Computed values

Formula & Symmetry & Case & Functional & Remark & Result & lab value \\
\hline
BaAg2Ga2 & P4/nmm & - & r2SCAN & - & mean Bader basin volume V$_{Bader}$ of Ba 26.8 Å^3; mean Bader basin volume V$_{Bader}$ of Ag 24.4 Å^3; mean Bader basin volume V$_{Bader}$ of Ga 21.0 Å^3 & - \\
ZnFrBr$_{3}$ & C2/m & - & r²SCAN+rVV10 & - & distance between the nearest zinc and bromine atoms 2.36 Å; distance between the nearest francium and bromine atoms 3.70 Å & - \\
La3YS6 & P3m1 & -1.5% biaxial strain in the (11-20) plane & r2SCAN & - & static dielectric constant κ 18.8 & - \\
CsBa2Cr2F11 & I4/mmm & (001) surface, ending in Cr over 4 F, from the bulk band edges & HSE06 & - & surface electron affinity χ 1.96 eV & - \\
NiTa$_{2}$As & P2$_{1}$/m & under biaxial strain of +1% in the (100) plane & MACE-MPA-0 (machine-learned potential) & - & energy relative to the unstrained structure 3.471 meV atom⁻¹; average in-plane stress (σ$_{xx}$ + σ$_{yy}$)/2 (tensile > 0) 3.640 GPa & - \\
ScSmO$_{3}$ & Pnma & structure from r2SCAN relaxation & r²SCAN0 & 4f levels left out & computed direct band gap 7.39 eV & ScSmO3 (Pnma): band gap = 5.55 eV (film, ellipsometry) \\
Zr$_{2}$La$_{2}$O$_{7}$ pyrochlore & - & vacancy on the La sublattice & r²SCAN with HSE06 band edges & - & number of unpaired electrons per defect of charge +3 0.00; number of unpaired electrons per defect of charge +2 1; number of unpaired electrons per defect of charge +1 0.00; number of unpaired electrons per defect of charge 0 1; number of unpaired electrons per defect of charge -1 0.00; number of unpaired electrons per defect of charge -3 0.00 & - \\
HfTi2Ga & Pmmm & - & HSE06 & without LO-TO splitting & highest Γ-point phonon frequency 237 1/cm & - \\
PdRbF$_{5}$ & Imma & - & r2SCAN & - & band-gap shift per unit pressure 20.2 meV/GPa; computed volumetric deformation potential of the energy gap -0.58 eV; computed direct band gap deformation potential ∂E$_{g}$,dir/∂ln V -0.58 eV; inverse volume compressibility 28.5 GPa & - \\
La2SnSe & I41/amd & - & HSE06 & - & computed band gap 0.00 eV & - \\
CuBiKBr$_{5}$ & C2/c & - & r²SCAN+rVV10 & - & V$_{zz}$(K) 1.85 ×10²¹ V/m²; η of the EFG at K 0.34; magnitude of the K quadrupole coupling constant 2.70 MHz; highest ν$_{NQR}$(K) 1.37 MHz; V$_{zz}$(Bi) 17.3 ×10²¹ V/m²; η of the EFG at Bi 0.19 & - \\
Cu$_{2}$Tl$_{2}$CsF$_{7}$ & Immm & - & r²SCAN shifted to the HSE06 gap & - & threshold energy for direct absorption of 1 per micrometer 3.68 eV; computed excess of the optical onset over the energy gap 0.06 eV; threshold energy for direct absorption of 10 per micrometer 4.50 eV; coefficient of direct absorption for 589 nm light 0.00 per μm; ideal solar cell efficiency for a 0.5 μm thick absorber with direct absorption only 0.6 % & - \\
ScCe$_{2}$B$_{6}$C$_{3}$ & P6/mmm & - & r2SCAN & - & V$_{zz}$(Sc) -0.06 ×10²¹ V/m²; η of the EFG at Sc 0.00; magnitude of the Sc quadrupole coupling constant 0.301 MHz; highest ν$_{NQR}$(Sc) 0.065 MHz; V$_{zz}$(B) 1.17 ×10²¹ V/m²; η of the EFG at B 0.76 & - \\
La4Ag3Au2 & P-3m1 & - & r2SCAN & - & single-crystal elastic constant C11 100 GPa; single-crystal elastic constant C12 63.0 GPa; single-crystal elastic constant C13 41.9 GPa; single-crystal elastic constant C33 68.7 GPa; single-crystal elastic constant C44 15.0 GPa; single-crystal elastic constant C14 2.1 GPa & - \\
AlCu$_{2}$Ti & P6$_{3}$/mmc & - & LAK & - & D(E) averaged from about 0.2 eV below to about 0.2 eV above E$_{F}$ 0.384 states/eV per atom & - \\
rhombohedral LuP12RhRu3 & R-3, no. 148 & temperature: 300 & Boltzmann equation in PET-MAD, on a structure that the potential relaxed and DFT didn't & - & average lattice thermal conductivity at 300 K from the Boltzmann transport equation with a machine-learned potential 4.10 W/m·K; maximum directional lattice thermal conductivity κ$_{lat}$ at T = 300 K (BTE with MLIP force constants) 4.11 W/m·K; MLIP-BTE phonon thermal conductivity at 300 K, minimised over all directions 4.09 W/m·K; ratio of κ$_{L}$ along the most conductive direction to that along the least conductive at 300 K (Boltzmann transport, ML interatomic potential) 1.00; mean lattice contribution to the thermal conductivity at 300 K with all elements monoisotopic (Boltzmann equation, machine-learnt potential) 4.18 W/m·K; MLIP-BTE average phonon linewidth normalized by frequency at 300 K 2.50 % & - \\